crystal, symmetry, case, theory, remark, result, measured
(11-20) Hf5CuSn3 surface, P63/mcm, -, DFT (r2SCAN), -, work function φ 4.3 eV, -
Li6Fe5CoAs6, C222, "double counting: fixed, bands: r2scan, kelvin: 600", "r2SCAN+DMFT at 600 K with a fixed double counting, paramagnetic", -, charge gap of the paramagnetic DMFT solution 0.0 eV; largest long-lived local moment along one axis in paramagnetic DMFT 1.00 μB; largest equal-time local moment along one axis in DMFT 2.09 μB, -
BeZnSi2P4, I-4, Be vacancy defect, r2SCAN with HSE06 band edges, further charges may be stable, emission FWHM at 300 K for electron capture in charge state +2 0.26 eV, -
Nb3Co4Cu, I4/mmm, keeping the Nb3Ru4Cu lattice, DFT (r2SCAN), -, net spin moment 0.6 μB per atom, -
TiMn2, I4/mmm, ISPIN = 1, DFT (r2SCAN), -, ΔHf 0.1 eV per atom, "TiMn2 (P63/mmc): formation enthalpy = -86.75 kJ/mol (298 K, drop calorimetry)"
Mn2Os(CN)6 (manganese(II) hexacyanoosmate(II)), P-31m, T = 300 K, DFT (r2SCAN), -, 100 × F_cubic/F_harmonic at classical thermal displacements 15, -
SrPdAgSi2, I-4m2, "substitutional La on the Sr site, substituted fraction x = 1/5", DFT (r2SCAN), -, density of states within about 0.4 eV of the Fermi energy 0.395 states/eV per atom, -
P4/mmm TiAl(110) on Fd-3m ZnGa2O4(100), -, -, r2SCAN+rVV10 with HSE06 band edges, this method failed a lab check: a barrier's change between two metals on one substrate, n-type SBH 0.48 eV; p-type SBH 3.94 eV, -
CsAgTeS3, P213, -, hybrid DFT (HSE06), -, calculated minimum direct band gap 3.13 eV; calculated band gap with SOC 3.01 eV, CsAgTeS3 (β-KAgTeS3 type): band gap = 2.4 eV
amorphous Zn40In28Sn25Ga7 oxide, -, -, r2SCAN+rVV10, a learned potential made the glass, harmonic specific heat at 100 K 0.187 J/(g K); harmonic specific heat at 150 K 0.269 J/(g K); harmonic specific heat at 200 K 0.332 J/(g K); harmonic specific heat at 250 K 0.377 J/(g K); harmonic specific heat at 300 K 0.410 J/(g K); harmonic specific heat at 400 K 0.451 J/(g K), -
Y3RhPt2ZnSn2, Amm2, -, DFT (r2SCAN), -, calculated bandgap energy 0.0 eV, -
MnGaPo2, P-3m1, -, DFT (r2SCAN), -, net spin moment 0.0 μB per atom, -
FeAlGe, Fddd, -, "r2SCAN+DMFT at 600 K with a fixed double counting, paramagnetic", -, charge gap of the paramagnetic DMFT solution 0.0 eV; largest equal-time local moment along one axis in DMFT 1.78 μB; largest long-lived local moment along one axis in paramagnetic DMFT 0.73 μB, -
Cs2S2O8 (cesium peroxodisulfate), P21/c, -, DFT (r2SCAN), -, hole Fröhlich coupling constant 35.7; effective longitudinal optical phonon frequency 23 meV, -
Rb2K2OAt2, I4/mmm, -, r2SCAN+rVV10, -, mean net atomic charge of Rb from Bader analysis 0.78 e; mean net atomic charge of K from Bader analysis 0.78 e; mean net atomic charge of O from Bader analysis -1.52 e; mean net atomic charge of At from Bader analysis -0.80 e, -
CrWO4, P21/c, -, hybrid DFT (HSE06), -, calculated band gap in one spin channel 3.27 eV, -